Formula  Space group  System  Functional  Remark  Result  experimental value
Sn2HfGeAs4  Cm, monoclinic  -  PBE  doubtful: the gap is so narrow that the bands may be inverted  reciprocal of the direction-averaged inverse hole effective mass 0.659 mₑ  -
PtP2H2  Pbca, orthorhombic  -  r²SCAN+rVV10  -  total (electronic + ionic) dielectric constant 11.2  -
W3MoS4Se4  Pmm2  -2% biaxial strain in the (010) plane  PBE+D3(BJ)  -  computed minimum direct band gap 0.944 eV  -
NbWMoNi  F-43m  -  PBEsol  -  elastic stiffness c44 98.91 GPa; polarization-averaged intraband plasma energy 4.946 eV; direction-averaged resistivity scaling figure of merit (ρ0λ) 7.414 10⁻¹⁶ Ω m²; νH 0.405  -
HfZr2TaS8 (hafnium zirconium tantalum sulfide)  P2, monoclinic  two-dimensional crystal, 2 layers  PBE+D3(BJ)  -  cleavage energy 0.47 J/m^2  -
WSi (tungsten silicide)  P-6m2, hexagonal  -  PET-OMAD-S (machine-learned potential)  -  bulk modulus 222 GPa  -
NaTaB2O6  Pna21  -  r2SCAN  -  net magnetization 0.00 μ_B/atom  -
Sr-Pd-Ga compound Sr2PdGa3  P-6m2, hexagonal  wavelength: 633, thickness: 10  PBEsol, from the optical spectrum  -  plasma frequency of the conduction electrons 4.66 eV  -
Co-Cu-Al compound CoCuAl2  Fm-3m, cubic  -  PET-OMAD-S (machine-learned potential)  -  bulk modulus 154 GPa  -
Na3NbO4 (sodium niobium oxide)  P63mc, hexagonal  -  r2SCAN  -  crystallographic density Dx 2.99 g/cm³; E_coh per atom 5.01 eV per atom  Na3NbO4 (cubic): density 3.83 g/cm³
BaTm2O4  P21/m  -  PBE  4f levels left out  computed direct band gap 3.57 eV  -
YGaI (yttrium gallium iodide)  P-3m1, trigonal  -  r²SCAN+rVV10  -  formation energy from the elements -1.23 eV per atom  -
kotoite-type Ni3(BO3)2  -  -  r²SCAN+U  -  computed direct band gap 3.76 eV  -
Mg2V3CN4  R-3m, rhombohedral  -  r2SCAN  -  V/N 9.1 Å^3/atom  -
CsV2As2 (cesium vanadium arsenide)  I4/mmm, tetragonal  no spin  r²SCAN+rVV10  -  V/N 24.0 Å^3/atom  -
CrNbF6 (chromium niobium fluoride)  P-1, triclinic  -  r²SCAN+U  -  crystallographic density Dx 3.72 g/cm³  -
Ho2O3 (holmium oxide)  R-3c, rhombohedral  -  HSE06  4f levels left out  computed VBM–CBM gap 5.96 eV  Ho2O3 (Ia-3): band gap 5.42 eV
rutile ZnF2  P42/mnm, tetragonal  at 9 GPa  PBEsol  -  (V − V0)/V0 -6.615 %  -
YVO3  Pnma  -  PBE  -  crystallographic density Dx 5.51 g/cm³; energy relative to competing phases 20 meV atom⁻¹; E_coh per atom 6.71 eV per atom; D(EF) 0.64 per eV per atom  -
hexagonal diamond Si  -  -  PBEsol  -  softest optical mode frequency at q = 0 (negative if unstable) 94.01 cm-1; average lattice thermal conductivity at room temperature 98.14 W m-1 K-1; κ_lat ⊥ c at room temperature 105.2 W m-1 K-1; lattice thermal conductivity κL along c at room temperature 83.93 W m-1 K-1; mean phonon thermal conductivity κph at room temperature, excluding phonon-isotope scattering 102.7 W m-1 K-1  Si (Fd-3m): thermal conductivity 150 W/(m K) (bulk); Si (diamond cubic, Fd-3m): thermal conductivity 150 W/(m K) (300 K); Si (diamond, Fd-3m): thermal conductivity 1.48 W/(cm K) (300 K)
cubic TiC  -  -  PBEsol  -  total EPC strength λ 0.195; electronic mean free path at room temperature 22.17 nm  -
Gd2UO3N2  R-3m  -  r2SCAN  -  net magnetization 0.00 μ_B/atom  -
Ni-Pt-In compound Ni2PtIn5  R-3m, rhombohedral  -  PBEsol with the coupling to phonons  -  γ 8.14 mJ/(mol K²)  -
rock-salt CdTe  Fm-3m  -  MACE-MPA-0 (machine-learned potential)  -  energy relative to wurtzite 179.9 meV atom⁻¹  -
Cu2WSe4 (copper tungsten selenide)  I-42m, tetragonal  -  a calculation of effective masses (r²SCAN on HSE06+D3's structure, without spin-orbit coupling)  -  hole effective mass in the lightest direction 0.84 mₑ; highest hole effective mass in any crystal direction 1.13 mₑ; energy separation to the next band at the valence band maximum 0.10 eV; minimum energy separation to the next conduction band for states near the CBM 0.00 eV; closest approach in energy of the top valence band to the next lower band around the VBM 0.01 eV  -
B1 TaC  -  -  PBE  doubtful  D(E) averaged from about 0.4 eV below to about 0.4 eV above EF 0.308 states/eV per atom  -
Lu-Sc-Au-Sn compound LuScAu2Sn2  P-4m2, tetragonal  -  HSE06  doubtful: it includes the strain energy of another functional's geometry  mixing energy relative to ScAuSn and LuAuSn in the F-43m structure 2.093 meV atom⁻¹  -
Li3Sb (lithium antimonide)  Fm-3m, cubic  +1.6% uniaxial strain along [110], other dimensions held  PBE  -  computed minimum direct band gap 2.104 eV  Li3Sb (Fm-3m): smallest direct gap 3.1 eV (film, optical)
SrMg2Sb2 (strontium magnesium antimonide)  P-3m1, trigonal  +2% biaxial strain in the (0001) plane  PBEsol  -  lattice parameter a 4.796 Å; length of lattice vector c 7.654 Å; crystallographic density Dx 4.136 g/cm³; average nearest-neighbour interatomic distance 2.992 Å; shortest Sr–X distance (X in the first shell) 3.380 Å; distance from strontium to the furthest atom in its first coordination sphere 3.380 Å  unstrained SrMg2Sb2 (Al2CaSi2 type, P-3m1): density 4.2 g/cm³ (X-ray density); unstrained SrMg2Sb2 (P-3m1): a = 4.701, c = 7.822 Å (polycrystal, powder X-ray diffraction)
Ti2CSn MAX phase  P63/mmc  -  PBE  doubtful: it includes the strain energy of another functional's geometry  formation energy from the elements -0.75 eV per atom  -
2H-MoSeS  -  -  r²SCAN+D4  -  crystallographic density Dx 5.91 g/cm³; energy relative to competing phases 5 meV atom⁻¹  -
Cs2InTe2Se2  P-4m2, tetragonal  -  r²SCAN+rVV10  -  crystallographic density Dx 5.16 g/cm³; energy relative to competing phases 72 meV atom⁻¹; E_coh per atom 3.01 eV per atom; D(EF) 0.18 per eV per atom  -